Simulation summary

| Formula | Space group | Method | Remark | Result | measured |
|---|---|---|---|---|---|
| MnLaAsSe | #129 | DFT-r2SCAN | - | largest atomic moment 3.97 μB; magnetisation 0.00 T; size of the spin polarisation at Fermi level 0.0 %; lead of parallel spins over the best other order -263.5 meV per magnetic atom | - |
| NpLiCsS₃ | #63 | DFT-r2SCAN | - | largest atomic moment 2.93 μB; magnetisation 0.00 T | - |
| ZrYSb | #139 | r2SCAN+rVV10 | the magnetic order is undecided | largest atomic moment 0.08 μB; magnetisation 0.05 T; size of the spin polarisation at Fermi level 21 %; lead of parallel spins over the best other order 0.0 meV per magnetic atom | - |
| Rb₃NiO₆ | #2 | r2SCAN+U | - | largest atomic moment 0.78 μB; magnetisation 0.00 T; lead of parallel spins over the best other order -5 meV per magnetic atom | - |
| GaPt₂Mn₅ | #139 | DFT-r2SCAN | - | largest atomic moment 3.79 μB; magnetisation 0.00 T; size of the spin polarisation at Fermi level 0.0 %; lead of parallel spins over the best other order -178 meV per magnetic atom | - |
| CaYTi2O6 | P21 | r2SCAN+U | - | largest atomic moment 0.62 μB; magnetisation 0.10 T; lead of parallel spins over the best other order 1 meV per magnetic atom | - |
| MnCuKF₆ | #15 | r2SCAN+U | - | largest atomic moment 3.24 μB; magnetisation 0.00 T; lead of parallel spins over the best other order -31 meV per magnetic atom | - |
| VFeCoSi | F-43m | DFT-r2SCAN | - | largest atomic moment 1.26 μB; magnetisation 0.52 T; size of the spin polarisation at Fermi level 89 %; lead of parallel spins over the best other order 64 meV per magnetic atom | VFeCoSi (alloy, Fm-3m): saturation moment per atom = 0.525 μB (film, 10 K, saturation magnetisation) |
| Fe₄LuGe₂ | #58 | DFT-r2SCAN | - | largest atomic moment 2.64 μB; magnetisation 1.09 T; size of the spin polarisation at Fermi level 9 %; lead of parallel spins over the best other order 21 meV per magnetic atom | ordered moment = 0.44 μB (orthorhombic low-temperature phase, powder, for Fe, neutron diffraction) |
| SnCo₂Se₃S | #8 | DFT-r2SCAN | - | largest atomic moment 2.22 μB; magnetisation 0.00 T; lead of parallel spins over the best other order -146 meV per magnetic atom | - |
| Mg3Cr3V2S8 | C2 | DFT-r2SCAN | - | largest atomic moment 3.37 μB; magnetisation 0.00 T; lead of parallel spins over the best other order -114 meV per magnetic atom | - |
| Ga2CrVO6 | R3 | DFT-PBE | - | largest atomic moment 2.47 μB; magnetisation 0.58 T; size of the spin polarisation at Fermi level 100 %; lead of parallel spins over the best other order 9 meV per magnetic atom | - |
| chromium selenide bromide | #109 | DFT-PBE | - | largest atomic moment 2.88 μB; magnetisation 0.49 T; lead of parallel spins over the best other order 36.9 meV per magnetic atom | - |
| Ce2GdTh6 | I4mm | DFT-r2SCAN | - | largest atomic moment 7.62 μB; magnetisation 0.34 T; size of the spin polarisation at Fermi level 7 % | - |
| Cr₃Li₃SiO₈ | #10 | r2SCAN+U | - | largest atomic moment 2.41 μB; magnetisation 0.00 T; lead of parallel spins over the best other order -70 meV per magnetic atom | - |
| PtY₅Te₄ | #12 | r2SCAN+rVV10 | - | largest atomic moment 0.04 μB; magnetisation 0.02 T; size of the spin polarisation at Fermi level 21 % | - |
| TiEuNaO₄ | #129 | DFT-r2SCAN | - | largest atomic moment 5.95 μB; magnetisation 0.79 T | - |
| GdNaO₂ | #141 | DFT-r2SCAN | - | largest atomic moment 6.86 μB; magnetisation 0.00 T; lead of parallel spins over the best other order -6 meV per magnetic atom | - |
| V5Ge2Si | I4/mcm | DFT-r2SCAN | - | largest atomic moment 0.77 μB; magnetisation 0.00 T; size of the spin polarisation at Fermi level 0.0 %; lead of parallel spins over the best other order -6 meV per magnetic atom | - |
| Eu2GaO4 | I4/mmm | DFT-r2SCAN | - | largest atomic moment 6.32 μB; magnetisation 1.70 T; size of the spin polarisation at Fermi level 100 %; lead of parallel spins over the best other order 3 meV per magnetic atom | - |
| vanadium dioxide | #74 | r2SCAN+U | - | largest atomic moment 0.82 μB; magnetisation 0.16 T; size of the spin polarisation at Fermi level 100 %; lead of parallel spins over the best other order 43 meV per magnetic atom | - |
| Sr2MnO3Cl | P4/nmm | DFT-PBE | - | largest atomic moment 3.15 μB; magnetisation 0.41 T; size of the spin polarisation at Fermi level 100 %; lead of parallel spins over the best other order 0.0 meV per magnetic atom | - |
| TcCu₂I₆ | #148 | r2SCAN+rVV10 | - | largest atomic moment 2.18 μB; magnetisation 0.00 T; lead of parallel spins over the best other order -24 meV per magnetic atom | - |
| GdBaSb | #139 | DFT-r2SCAN | - | largest atomic moment 7.57 μB; magnetisation 0.87 T; size of the spin polarisation at Fermi level 53 %; lead of parallel spins over the best other order 11 meV per magnetic atom | - |